Computed values

## Ag2Au3 (I4/mmm)
r²SCAN results
superconducting critical temperature Tc at μ* = 0.10: 0.00 K
superconducting critical temperature Tc at μ* = 0.16: 0.00 K

## HfCu₂ (P6/mmm)
r²SCAN results
unscreened Drude plasma frequency ħω_p: 4.61 eV
lowest of the three principal unscreened plasma energies: 4.42 eV
energy of the lowest plasmon mode: 14.37 eV
−ε1/ε2 at 633 nm: 0.51
fraction of incident sunlight absorbed by an opaque specimen: 36 %
T_vis of a 10 nm film: 22 %

## (011)-oriented YBi₁₅O₂₄ surface (Pm), terminated by 2 O, with O and 2 O beneath and, on the other side, O-terminated, with 2 O and 3 O beneath
r²SCAN results
mean E_surf: 0.40 J/m²
average of the principal surface stresses (mean of both faces, tension positive): 0.1 N/m

## ordered In₀.₂Al₀.₈Sb (Imm2), interstitial Al
r2SCAN+rVV10 with HSE06 band edges results
no. of unpaired electrons for defect charge +2: 1
no. of unpaired electrons for defect charge +1: 0.00
no. of unpaired electrons for defect charge 0: 1

## zirconium tungstate (P2₁3), H interstitial
DD-RSH-CAM results
(+/0) thermodynamic transition level above the valence band edge: 4.99 eV
(+/0) thermodynamic transition level below the conduction band edge: 2.20 eV
(0/-) thermodynamic transition level above the valence band edge: 6.66 eV
(0/-) thermodynamic transition level below the conduction band edge: 0.53 eV

## YRhPt (Imma), fixed LaRhPt cell
r²SCAN results
electron-phonon coupling constant λ: 0.701
electronic mean free path at T = 300 K: 2.645 nm

## Rb₂CdZn₂S₄ (C2/m)
r2SCAN+rVV10 results
conduction-band density-of-states effective mass: 0.26 m₀
effective density of states for electrons at T = 300 K: 3.4e+18 per cm³
E_CB2 − E_CB1: 0.81 eV
hole effective mass: 1.0 m₀
valence-band density-of-states effective mass: 4.2 m₀
hole effective density of states (Nv) at 300 K: 2.2e+20 per cm³

## Pt₂NiAgTi₈ (P2/m)
r²SCAN results
density of states within about 0.4 eV of the Fermi energy: 1.174 states/eV per atom

## ZrNiSi4 (R-3m)
r²SCAN results
ħω_p (directional average): 3.287 eV
⟨ρλ⟩ (orientational average): 25.88 10⁻¹⁶ Ω m²
basal-plane ρλ: 34.13 10⁻¹⁶ Ω m²

## C18H32CuN2O8P2 (P-1)
r2SCAN+rVV10 shifted to the HSE06 gap results
static refractive index n(0): 1.64
high-frequency dielectric constant: 2.70
real refractive index (589 nm): 1.67
optical birefringence (λ → ∞): 0.187
optical anisotropy Δn (589 nm): 0.209
Abbe value: 38

## Zn₂MnI₆ (C2/m)
r2SCAN+U+rVV10 results
conduction-band effective mass along b: 0.26 m₀
electron effective mass along c: 0.49 m₀
effective electron mass along a*: 1.4 m₀

## TiCrAg (P4/nmm)
r²SCAN results
unscreened Drude plasma frequency ħω_p: 2.53 eV
lowest of the three principal unscreened plasma energies: 1.38 eV
energy of the lowest plasmon mode: 10.24 eV
−ε1/ε2 at 633 nm: 0.12
fraction of incident sunlight absorbed by an opaque specimen: 40 %
T_vis of a 10 nm film: 19 %

## tetragonal PbTiO₃(210)/cubic BaSnO₃(110) junction, coincidence cell 2
r2SCAN+rVV10 with HSE06 band edges results
barrier height for holes going from PbTiO₃ to BaSnO₃: 1.35 eV
barrier height for electrons going from BaSnO₃ to PbTiO₃: 1.62 eV

## ZrRuSi (Pnma)
r²SCAN results
density: 7.560 g/cc
mean nearest-neighbor separation: 2.569 Å
lattice constant a: 6.509 Å
lattice parameter b: 4.094 Å
c: 7.267 Å
Ru-site bond length averaged over the 4 nearest neighbours: 2.454 Å

## LaRhZnGe₂ (I4̄m2)
SCAN+rVV10 results
remark: doubtful: it includes the strain energy of another functional's geometry
enthalpy of formation: -0.79 eV atom⁻¹

## Ba2MgMo4O10(SeO3)4 (P1)
r2SCAN+U results
energy above the convex hull: 77 meV atom⁻¹
density: 4.48 g/cc

## La2PdAgSb4 (P-4m2)
r2SCAN+rVV10 results
ρλ product along the least favorable axis: 38.0 ×10⁻¹⁶ Ω m²

## Cs₃Ga₂(AsO₄)₃ (Cm)
r²SCAN results
enthalpy of formation: -1.80 eV atom⁻¹

## La2Pd4AlSn (P-3m1)
r²SCAN results
plasma frequency: 4.49 eV
RMS Fermi velocity: 5.36 ×10⁵ m/s
bulk resistivity × electron mean free path: 14.3 ×10⁻¹⁶ Ω m²
min. plasma freq.: 2.63 eV
highest plasma frequency ωp in any direction: 5.18 eV
resistivity × MFP along the best axis: 11.3 ×10⁻¹⁶ Ω m²

## TlIn₂NpI₆ (R3)
r2SCAN+U results
enthalpy of formation: -0.92 eV atom⁻¹

## ordered BaAu₂Ge₁.₅Si₀.₅ (P4̄m2)
r²SCAN results
CIELAB lightness: 75
a* coordinate in CIELAB color space: 3
CIE b*: 1
C*ab: 3

## C4N6 (Cmce)
r²SCAN results
cell volume per atom: 14.7 Å^3/atom
expt.: volume 14.21 Å³/atom (150 K, diffraction)

## Y₂Fe₂In (Cmmm)
r²SCAN results
volume dependence of the magnetic moment, ∂ln m/∂ln V: 0.66
inverse volume compressibility: 68.1 GPa

## CaPt2AuB (Pmm2)
r²SCAN results
rigidity modulus: 46 GPa
modulus of elasticity in tension: 125 GPa

## LaNiPdGa (R3m)
r²SCAN results
ρλ product along the least favorable axis: 20.9 ×10⁻¹⁶ Ω m²

## LiAgF₅ (I4̄)
r²SCAN results
ε1 at 633 nm: 2.0
imaginary relative permittivity (2nk) at 633 nm: 0.41

## Cu₂GeTe₄ (I4̄2m)
r2SCAN+rVV10 results
bulk modulus B: 39 GPa

## La₂NbVO₈ (I4̄m2)
r²SCAN results
cell volume per atom: 15.8 Å^3/atom

## C₁₀H₁₅Cl₂CrO (P1̄)
HSE06 results
theoretical bandgap energy: 2.64 eV

## enargite Cu₃AsS₄, substitutional Mo impurity at the As site
DD-RSH-CAM results
(+/0) thermodynamic transition level above the valence band edge: 0.93 eV
(+/0) thermodynamic transition level below the conduction band edge: 0.20 eV

## ZrTi₂VN₄ (R3m)
PBEsol results
lowest optical phonon frequency at Γ (imaginary shown as negative): 148.1 cm^-1

## Rb₂HoYSe₄ (P2/m)
r2SCAN+rVV10 results
hole effective mass along [010]: 0.51 m₀
hole eff. mass (a direction): 0.51 m₀
hole effective mass perpendicular to the ab plane: 3.5 m₀